Calculated properties

Compound & Symmetry & Case & experiment & Method & Remark & Result \\
\hline
RbAuCl4 & C2/c, no. 15 & - & formation enthalpy -614 kJ/mol (isoperibol solution calorimetry) & HSE06 & - & formation energy -1.02 eV atom⁻¹ \\
amorphous Zr2Al2O7 & - & F on O's site, mean over sites, Fermi level at the valence band's top, against F2 molecules and O2 molecules & - & HSE06 & this method failed its lab check; a learned potential made the glass & formation energy in charge state +1 -3.39 eV \\
K2Hg7(10-11) surface & P-3m1, no. 164 & outermost layer half a plane of K, subsurface Hg & - & r2SCAN & - & Δz of surface K (positive away from the slab center) -0.21 angstrom \\
Tl2RhNp3O12 & P1, no. 1 & - & - & r2SCAN+U & - & net magnetization 0.00 μB per atom \\
K2Po5 & C2/m & - & - & r2SCAN+rVV10 & - & CIE 1976 lightness 74; color coordinate a* 0.00; colour coordinate b* -2; metric chroma C*ab 2 \\
Zn0.625Cd0.375S0.8125Se0.1875/MgS heterojunction, coherently strained to (001)-oriented GaAs & - & - & - & HSE06 with spin–orbit coupling & - & band offset CBM(MgS) − CBM(Zn0.625Cd0.375S0.8125Se0.1875) 0.930 eV; band offset VBM(Zn0.625Cd0.375S0.8125Se0.1875) − VBM(MgS) 1.136 eV; calculated bandgap of Zn0.625Cd0.375S0.8125Se0.1875 2.468 eV; calculated bandgap of MgS 4.534 eV \\
Ru6Al5As & Immm, no. 71 & - & - & r2SCAN & - & elastic constant C11 392 GPa; elastic constant C12 150 GPa; elastic constant C13 141 GPa; elastic constant C22 378 GPa; elastic constant C23 147 GPa; elastic constant C33 388 GPa \\
MgSc3Zr2N6 & C2/m, no. 12 & - & - & r2SCAN & - & volume-normalized absorption cross section of a small nanosphere in water (400–700 nm) 4.0 μm²/μm³; volume-normalized absorption cross section of a small nanosphere in water (700–1350 nm) 24 μm²/μm³ \\
ScZrRu2(110) surface & Fm-3m, no. 225 & - & - & the study of adsorption in BEEF-vdW (on RPBE's structures) & - & BEEF-vdW ensemble standard deviation of the CO adsorption energy 0.20 eV \\
Ge3SeS2 & P21/m, no. 11 & - & - & HSE06 with spin–orbit coupling & - & intrinsic thermopower at 600 K with a scattering rate proportional to the density of states -599 uV/K; intrinsic thermopower at 900 K with a scattering rate proportional to the density of states -352 uV/K \\
La2IrSi3 & Fmmm, no. 69 & - & - & r2SCAN & - & real part of the relative permittivity at 633 nm 8.5; Im(ε) at 633 nm 18 \\
Er3HfN4 & Cmmm, no. 65 & - & - & r2SCAN & 4f moments left out & net magnetization 0.00 μB per atom \\
Sr2P(11-20) surface & R-3m, no. 166 & 11.1 Å thick film & - & HSE06 & - & density of states within about 0.2 eV of the Fermi energy 0.240 states/eV per atom \\
SrPd5Sb3 & Cmcm, no. 63 & - & - & r2SCAN & - & Pd 4d PDOS per atom integrated over occupied states 9.4; palladium 4d band centre (filled states only, Fermi level at zero) -3.29 eV; Sb 5s PDOS per atom integrated over occupied states 1.6; antimony 5s band centre (filled states only, Fermi level at zero) -10.15 eV; Sb 5p PDOS per atom integrated over occupied states 3.6; antimony 5p band centre (filled states only, Fermi level at zero) -3.77 eV \\
VFeRu2 & P4/mmm & - & - & r2SCAN & - & average volume per atom 13.3 Å^3/atom \\
AgBiSnS4 & Imma, no. 74 & antimony substituting for tin (SbSn), on 1 of 4 sublattice sites & - & LDA & - & substitution energy 0.82 eV \\
CdSnPAs & I212121, no. 24 & selenium substituting for arsenic (SeAs), on 1 of 8 sublattice sites & - & HSE06 & - & substitution energy 0.26 eV \\
CaIr4As12 & Im-3, no. 204 & - & - & HSE06 & - & calculated Eg 0.00 eV \\
Li3SbO4 & P2/c, no. 13 & antisite antimony on the lithium sublattice (SbLi), Wyck. 2e, frac. coords [0, 0.07, 0.25] & - & HSE06 & - & ε(4+/2+) − Ev 2.40 eV; Ec − ε(4+/2+) 2.75 eV \\
K2Pu2VS6 & C2/m, no. 12 & - & - & HSE06 & - & calculated Eg 0.43 eV \\
Hf2Rh3Ir3 & Pmmm, no. 47 & - & - & r2SCAN & - & η of the EFG at Hf 0.97 \\
AgRuCl6 & R-3, no. 148 & - & - & r2SCAN & - & largest sphere-integrated spin magnetisation 1.64 μB \\
Ba2CdThS5 & Cmc21, no. 36 & - & - & r2SCAN+rVV10 & - & E above hull 23 meV/atom; cohesive energy 5.12 eV atom⁻¹; density 5.29 g/cc; DFT+SOC formation energy -2.064 eV atom⁻¹ \\
Mn2ZrF8 & C2/m, no. 12 & - & - & r2SCAN+U & - & VB1–VB2 splitting in the spin channel of the VBM 0.09 eV \\